{"formula": "OsB (WC type, P-6m2, 2 atoms per cell)", "source": "lab-measured", "unit cell volume [Å³]": 20.57}
{"formula": "TiCu (γ, B11, P4/nmm, Z = 2)", "source": "lab-measured", "unit cell volume [Å³]": 57.43}
{"formula": "TmAl3 (Cu3Au type, Pm-3m, 4 atoms per cell)", "source": "lab-measured", "unit cell volume [Å³]": 74.09}
{"formula": "K2Mo9S11 (R-3c, hexagonal axes, 132 atoms per cell, 293 K, diffraction)", "source": "lab-measured", "unit cell volume [Å³]": 2679}
{"formula": "Ba2H3NO6 (P-62m, 12 atoms per cell, 150 K, diffraction)", "source": "lab-measured", "unit cell volume [Å³]": 157.1}
{"formula": "FeSe (β, PbO structure, P4/nmm, 4 atoms per cell, slight Fe excess)", "source": "lab-measured", "unit cell volume [Å³]": 77.87}
{"formula": "C6H9O6N2SCl (P21, Z = 2, 293 K, diffraction)", "source": "lab-measured", "unit cell volume [Å³]": 506.2}
{"formula": "BN (hexagonal layered, AA' stacking, P63/mmc, Z = 2, 300 K, synchrotron powder XRD)", "source": "lab-measured", "unit cell volume [Å³]": 36.31}
{"formula": "Cs2ZrF6 (K2GeF6 type, P-3m1, Z = 1)", "source": "lab-measured", "unit cell volume [Å³]": 178.3}
{"formula": "CeCo9Ge4 (I4/mcm, 56 atoms per cell, polycrystal, 295 K, powder XRD)", "source": "lab-measured", "unit cell volume [Å³]": 756.9}
{"formula": "La3Co4Sn13 (Pm-3n, Z = 2, 300 K, powder XRD)", "source": "lab-measured", "unit cell volume [Å³]": 894.7}
{"formula": "BaNd2ZnS5 (I4/mcm, 36 atoms per cell, diffraction)", "source": "lab-measured", "unit cell volume [Å³]": 836.6}
{"formula": "CaAl2Si2H4O10 (Pna21, 76 atoms per cell, 110 K, diffraction)", "source": "lab-measured", "unit cell volume [Å³]": 671.7}
{"formula": "TlCdN3O6 (R3, hexagonal axes, Z = 3, diffraction)", "source": "lab-measured", "unit cell volume [Å³]": 464.4}
{"formula": "TaC (fcc, Fm-3m, Z = 4, 298 K)", "source": "lab-measured", "unit cell volume [Å³]": 88.5}
{"formula": "Nd2Hf2O7 (cubic pyrochlore, Fd-3m, Z = 8, 300 K, powder XRD Rietveld)", "source": "lab-measured", "unit cell volume [Å³]": 1204}
{"formula": "NaP (P212121, Z = 8, diffraction)", "source": "lab-measured", "unit cell volume [Å³]": 345.6}
{"formula": "PbGa2S4 (Fddd, 224 atoms per cell, XRD)", "source": "lab-measured", "unit cell volume [Å³]": 5130}
{"formula": "Pd3Pb (Pm-3m, 4 atoms per cell, 296 K, powder XRD)", "source": "lab-measured", "unit cell volume [Å³]": 65.48}
{"formula": "Ce2Zn3Ge6 (Cmcm, Z = 4, 293 K, diffraction)", "source": "lab-measured", "unit cell volume [Å³]": 876.3}
{"formula": "BaSF (C2/m, 12 atoms per cell, 293 K, diffraction)", "source": "lab-measured", "unit cell volume [Å³]": 272.2}
{"formula": "CaO (NaCl type, Fm-3m, 8 atoms per cell)", "source": "lab-measured", "unit cell volume [Å³]": 111.4}
{"formula": "Ti3GeC2 (P63/mmc, Z = 2)", "source": "lab-measured", "unit cell volume [Å³]": 145}
{"formula": "SrHg (B2, Pm-3m, Z = 1)", "source": "lab-measured", "unit cell volume [Å³]": 61.86}